Calculated properties

Compound & Symmetry & System & Functional & Remark & Result & lab value \\
\hline
AlCuMg & Imma, #74 & - & DFT (r2SCAN) & - & E$_{form}$ -0.20 eV per atom & - \\
MnLiKS$_2$ & I-4m2, #119 & - & PBEsol+DMFT at 600 K, paramagnetic & - & maximum instantaneous local moment along a single axis (DMFT) 4.74 μB; largest persistent on-site moment along one axis in the paramagnetic DMFT solution 4.7 μB; paramagnetic DFT+DMFT gap 3.1 eV & - \\
ScIrSn4 & I4/mcm & - & r2SCAN, for the best-conducting or the mean polarisation & - & E$_{pl}$ of the lowest plasmon mode (best-conducting or average polarization) 15.07 eV & - \\
cadmium thioindate (CdIn$_2$S$_4$) & I-4, #82 & - & DFT (r2SCAN) & - & average volume per atom 26.2 Å3/atom & CdIn2S4 (Fd-3m): volume = 22.48 Å³/atom (diffraction) \\
rock-salt SrS & Fm-3m & +2.4% uniaxial strain along [111] & optB88-vdW & - & harmonic mean of the directional hole effective masses 0.535 m_0; elastic strain energy 3.532 meV atom⁻¹; uniaxial stress (tension positive) 1.737 GPa & - \\
NbEuN$_2$ & Fd-3m, #227 & - & DFT (r2SCAN) & - & theoretical energy gap 0.00 eV & - \\
ScTaC2 & R-3m & - & DFT (PBEsol) & - & lowest principal resistivity ρ$_{min}$ at 300 K (phonon scattering only) 15.60 μΩ cm; resistivity anisotropy ρ$_{max}$/ρ$_{min}$ 1.05; resistivity of a square wire of width 8 nm at 300 K 46.8 μΩ cm & - \\
scheelite-type praseodymium orthoarsenate & - & - & hybrid DFT (HSE06) & 4f levels left out & theoretical direct band gap 6.42 eV & - \\
ZrCuCsS$_3$ & Cmcm, #63 & - & an optimally tuned hybrid (PBE-based) & - & tuned fraction of short-range exact exchange 21.8 %; Wannier function spread (tuning orbital) 0.74 Å² & - \\
rhombohedral zinc thioindate & - & - & DD-r2SCANH with spin-orbit coupling & - & theoretical energy gap 1.35 eV & band gap = 2.86 eV (single crystal, optical absorption at room temperature) \\
CaGeN$_2$ & I-42d, #122 & - & r2SCAN+rVV10 & - & mass density 4.50 g/cm^3; energy above the convex hull of competing phases -141 meV atom⁻¹; crystal binding energy relative to isolated atoms 4.83 eV per atom & - \\
HgK$_4$CS & R3m, #160 & +2% (0001) biaxial strain & DFT (PBEsol) & - & elastic strain energy 1.847 meV atom⁻¹; average in-plane stress (σ$_{xx}$ + σ$_{yy}$)/2 (tensile > 0) 0.791 GPa & - \\
SiGeO$_4$ & P2$_1$/c, #14 & - & DFT (PBE) & - & ε$_s$ 13.9 & - \\
MoWTaAs$_3$ & P3m1, #156 & - & DFT (PBEsol) & - & lowest q = 0 optical phonon frequency ν$_{opt}$ (minus sign if imaginary) 111.8 cm^-1; ab-plane electron-phonon resistivity at 300 K 27.83 μΩ cm; phonon-limited electrical resistivity ρ$_c$ at 300 K 17.84 μΩ cm; dimensionless electron–phonon coupling λ$_{el}$-ph 0.338; electron mean free path λ (300 K) 6.217 nm & - \\
ZnMgO$_2$ & P4/mmm, #123 & - & GW (G0W0@PBE) & - & theoretical energy gap 3.37 eV & ZnMgO2 (alloy, P63mc): band gap = 4.5 eV (film) \\
Li2CrCl4 & Cmmm & - & r2SCAN+U & - & mass density 2.47 g/cm^3; energy above the convex hull of competing phases 16 meV atom⁻¹ & - \\
CoFeN & Pmn2$_1$, #31 & - & DFT (PBE) & - & cell length a 2.808 Å; b-axis lattice constant 4.337 Å; unit-cell edge length c 4.634 Å; mass density 7.578 g/cm^3; nearest-neighbor distance averaged over all atoms 1.884 Å; closest atom–atom distance 1.881 Å & - \\
ScInGaN3 & P3m1 & - & r2SCAN+rVV10 & - & theoretical energy gap 2.09 eV & - \\
Mo$_4$WTe$_4$Se$_6$ & Cm, #8 & - & DFT (r2SCAN) & - & total magnetic moment per atom 0.00 μB per atom & - \\
AlBe$_2$F$_7$ & P2$_1$, #4 & - & DFT (r2SCAN) & - & electronic part of the relative permittivity (ε$_{el}$) 1.78 & - \\
ZnCdSe$_2$ & R3m, #160 & at the lattice parameters of MgZnSe$_2$ & PET-OMAD-S (machine-learned potential) & - & lowest q = 0 optical phonon frequency ν$_{opt}$ (minus sign if imaginary) 36.31 cm^-1 & - \\
CuRhZr$_4$ & I422, #97 & - & DFT (r2SCAN) & - & average volume per atom 19.3 Å3/atom & - \\
lead tin tetrafluoride (PbSnF$_4$) & Aem2, #39 & - & r2SCAN+rVV10 & - & mass density 6.95 g/cm^3; energy above the convex hull of competing phases -8 meV atom⁻¹; crystal binding energy relative to isolated atoms 4.22 eV per atom & PbSnF4 (tetragonal, P4/nmm): density = 6.57 g/cm³ (X-ray density) \\
MgMnS2 & P2221 & - & DFT (r2SCAN) & - & E$_{form}$ -1.35 eV per atom & - \\
Ga$_2$BAs$_3$O$_{12}$ & C2, #5 & - & hybrid DFT (HSE06) & - & total magnetic moment per atom 0.00 μB per atom & - \\
Ba & Im-3m & - & PET-OMAD-S (machine-learned potential) & - & Hill-averaged shear modulus G$_H$ 5.26 GPa; VRH Young's modulus 12.56 GPa; elastic constant C$_{11}$ 13.06 GPa; elastic constant C$_{12}$ 3.78 GPa; elastic constant C$_{44}$ 5.71 GPa; max. Γ phonon freq. (computed cell) 72.97 cm^-1 & shear modulus = 4.9 GPa (bcc), Young's modulus = 12.4 GPa (BCC, 298 K), C11 = 12.6 GPa (single crystal), C12 = 8 GPa (single crystal), C44 = 9.5 GPa (300 K, inelastic neutron scattering) \\
CsP$_2$BiSe$_6$ & P2$_1$, #4 & - & PET-OMat-S (machine-learned potential) & - & Hill-averaged shear modulus G$_H$ 3.96 GPa; VRH Young's modulus 10.53 GPa; Poisson's ratio ν$_H$ in the Hill approximation 0.330; v$_L$ (polycrystal) 1.857 km/s; transverse acoustic velocity v$_T$ in polycrystalline form 0.935 km/s; Debye temperature (elastic) 98.12 K & - \\
MgS & F-43m & - & r2SCANh & - & theoretical direct band gap 4.73 eV; mass density 2.07 g/cm^3 & MgS (cubic, Fm-3m): density = 2.68 g/cm³ (theoretical density) \\
Rb2O2 & Immm & - & DFT (r2SCAN) & - & total magnetic moment per atom 0.00 μB per atom & - \\
CrF$_6$Ti & #2 & - & r2SCAN+U & - & mass density 3.55 g/cm^3; energy above the convex hull of competing phases -2 meV atom⁻¹ & - \\
Ba3V2O8 & R-3m & - & G0W0@r2SCAN & - & lowest direct r2SCAN+G0W0 bandgap 6.34 eV; G₀W₀/r²SCAN gap difference E$_g$(direct) − E$_g$(fundamental) 0.19 eV & band gap = 3.57 eV (powder, UV-vis diffuse reflectance) \\
NaZnBeF5 & C2/c & - & DFT (r2SCAN) & - & mass density 3.51 g/cm^3; energy above the convex hull of competing phases -8 meV atom⁻¹; crystal binding energy relative to isolated atoms 4.40 eV per atom & - \\